Simulation summary

Q: What does r2SCAN+rVV10 give for TeSe$_5$ [C2]?
A: The m$_e$* is 0.20 m0.

Task: estimate the r2SCAN+U result for the (10$\bar{1}$) Ni$_7$Ga$_2$O$_{10}$ surface [P2$_1$/m].
Answer: E$_{surf}$ 1.1 J/m^2

Task: estimate the DFT-r2SCAN result for strontium thioaluminate (SrAl$_2$S$_4$) [Cccm].
Answer: m$_e$* 0.70 m0

Task: estimate the DFT-HSE06 result for the Zn 2p3/2 core level of α-Zn2V2O7 [C2/c].
Answer: BE relative to the VBM 1016.00 eV

Task: estimate the r2SCAN+rVV10 result for EuV2O2F8 [P-1].
Answer: net spin moment 0.5 μB/atom

Task: estimate the r2SCAN + SOC result for BaAg2GeSeS3 [P1] (remark: The undoped crystal's own electrons and holes change the coefficient by 10 μV/K or more up to 10¹⁸ per cm³ at 900 K, and the second set's often at heavier doping and lower temperature too. Those values hang on the gap, and on giving electrons and holes the same relaxation time. r2SCAN usually makes a gap too narrow. HSE06 gives these bands a gap of 1.46 eV).
Answer: n$_i$(600 K) 3.8e+15 cm⁻³ and n$_i$(900 K) 1.5e+17 cm⁻³

Task: estimate the the study of doping limits (r2SCAN, against HSE06's band edges) result for La$_3$YSc$_4$O$_{12}$ [Pm].
Answer: n-type doping limit below the conduction band minimum 0.43 eV, p-type doping limit above the VBM 0.89 eV and lower of the n-type and p-type doping limits 0.43 eV

Task: estimate the DFT (LDA) result for neutral V$_\text{La}$ in LaYCN$_2$O$_2$ [P3m1] (28-atom cell).
Answer: total magnetic moment per cell 2.987 μB and largest local spin magnetic moment μ$_{spin}$ 0.604 μB

Task: estimate the r2SCAN+rVV10 result for C12H12N2O16Yb2 [P-1].
Answer: spacing between the uppermost valence band and the next one of like spin 0.02 eV

Task: estimate the HSE06 + SOC result for electrons in BaTaO2N [P4/mmm].
Answer: (S²σ/τ)_max at T = 300 K 11 ×10¹⁰ W/(m K² s), (S²σ/τ)_max at T = 600 K 37 ×10¹⁰ W/(m K² s) and (S²σ/τ)_max at T = 900 K 72 ×10¹⁰ W/(m K² s)

Q: What does r2SCAN+rVV10 give for Bi2Ga4O9 [Pbam]?
A: The bulk modulus B$_0$ is 108 GPa.
Measurements on Bi2Ga4O9 (Pbam) find a bulk modulus of 102 GPa (synchrotron powder XRD in diamond anvil cell).

Task: estimate the SG4 result for K2PtCl6-type rubidium hexachlorotitanate.
Answer: direction-averaged optical dielectric constant 3.374, static refractive index n(0) averaged over directions 1.837 and extraordinary minus ordinary refractive index 0.000

Q: What does r2SCAN + SOC give for CrPt$_2$Zn [I4/mmm]?
A: The m$_{orb}$(Zn) for M ∥ c is -0.003 μB and the m$_{orb}$(Zn) for M ∥ a is -0.003 μB.

Task: estimate the r2SCAN+rVV10 result for a 4H SiC (11$\bar{2}$0)/trigonal SiO$_2$ (10$\bar{1}$0) stack.
Answer: smallest cross-interface atomic separation 1.65 angstrom

Q: What does DFT-r2SCAN give for Pt$_2$ZnAl [P4/mmm]?
A: The ε″ (interband, 0.5 eV) is 11, the ε″ (interband, 0.75 eV) is 11, the ε″ (interband, 1 eV) is 12, the ε″ (interband, 1.25 eV) is 11, the ε″ (interband, 1.5 eV) is 10 and the ε″ (interband, 2 eV) is 8.4.

Q: What does LAK give for La3YSb4 [Cmmm]?
A: The average DOS within approximately ±0.4 eV of the Fermi level is 0.118 states/eV per atom.

Q: What does r2SCAN+rVV10 give for Y$_4$PtTe$_3$ [Cmmm]?
A: The bulk modulus B$_0$ is 62 GPa.

Task: estimate the HISS result for ZrNiP [P-6m2].
Answer: theoretical electronic band gap 0.0 eV

Q: What does DFT-r2SCAN give for gadolinium oxycarbonate (Gd$_2$O$_2$(CO$_3$)) [Cmcm]?
A: The Weiss constant θ is -15 K.

Task: estimate the DFT-r2SCAN result for ZrSiO4 [I41/amd].
Answer: high-frequency dielectric constant 3.88, lowest optical phonon frequency at Γ 138 cm^-1 and highest zone-centre phonon wavenumber with the longitudinal-optical (LO) correction 1100 cm^-1
Experiment gives it an electronic permittivity of 3.84 (zircon, at optical frequencies, approximate).

Task: estimate the PET-OMat-S (machine-learned potential) result for Sr3SSe2 [Immm].
Answer: volume 30 Å³/atom

Q: What does r2SCAN+rVV10 give for C8H13Cl2N5O4Zn [P-1]?
A: The first-neighbor distance r(O–H) is 0.97 angstrom, the first-neighbor distance r(N–H) is 1.01 angstrom, the first-neighbor distance r(C–H) is 1.08 angstrom, the first-neighbor distance r(C–O) is 1.25 angstrom, the first-neighbor distance r(C–N) is 1.31 angstrom and the first-neighbor distance r(Zn–O) is 1.99 angstrom.

Task: estimate the DFT-r2SCAN result for InHf4N3 [P63/mmc].
Answer: reflectance dip wavelength 610 nm and dip reflectivity R$_{dip}$ 61 %

Task: estimate the DFT-r2SCAN result for Hf$_5$CoRu$_4$ [P4/mmm].
Answer: absolute value of the spin moment μ$_S$ at the Co site (SOC included) 1.52 μB and net spin moment with SOC 1.20 μB per formula unit

Task: estimate the r2SCAN+rVV10 result for C$_{13}$H$_{10}$O$_4$S$_2$ [P2$_1$/m].
Answer: convex hull distance ΔE$_{hull}$ 246 meV atom⁻¹, E$_{coh}$ per atom 5.08 eV atom⁻¹ and calculated density 1.65 g cm⁻³

Task: estimate the r2SCAN+rVV10 result for K$_2$PdP$_2$ [Cmcm].
Answer: elastic stiffness C44 21.3 GPa, elastic stiffness C55 8.2 GPa and elastic stiffness C66 19.5 GPa

Q: What does DFT-r2SCAN give for ZrPtGa$_5$ [P4/mmm] (remark: metallic, and in good metals electrons carry most of the heat)?
A: The PBEsol Wiedemann-Franz electronic thermal conductivity κ$_{el}$ at 300 K is 13 W/m·K, the bulk modulus divided by modulus of rigidity is 2.94, the longitudinal elastic wave velocity (v$_l$) is 4.36 km/s, the transverse acoustic velocity is 2.11 km/s, the mean acoustic wave velocity is 2.37 km/s, the T$_D$ is 273 K and the κ$_{ph}$,min is 0.71 W/m·K.

Q: What does DFT-r2SCAN give for a (100) slab of YPd$_2$Au$_8$ (about 7 Å thick (on the ordered crystal's own axes), with Cu for the outermost Au)?
A: The E$_{vac}$ − E$_F$ is 4.6 eV.

Q: What does HSE06+D3 give for RbAgCdTe$_2$ [Pnma]?
A: The theoretical electronic band gap is 1.3 eV.

Task: estimate the DFT-HSE06 result for Cl on O's site in CrO3 [Ama2] (site 4b at 0.25 0.28 0.13).
Answer: ε(+1/0) − E$_v$ 1.42 eV and E$_c$ − ε(+1/0) 2.00 eV

Task: estimate the DFT-r2SCAN result for Y$_4$PtIn$_{12}$ [Im$\bar{3}$m].
Answer: volume 24 Å³/atom

Task: estimate the r2SCAN+rVV10 result for HgGeAsBr [P3m1].
Answer: 5d-projected electron count per Hg site in the occupied bands 9.9, centroid of the occupied Hg 5d PDOS (E$_{VBM}$ = 0) -6.67 eV, 4s-projected electron count per Ge site in the occupied bands 1.4, centroid of the occupied Ge 4s PDOS (E$_{VBM}$ = 0) -8.66 eV, 4p-projected electron count per Ge site in the occupied bands 2.7 and 4s-projected electron count per As site in the occupied bands 1.7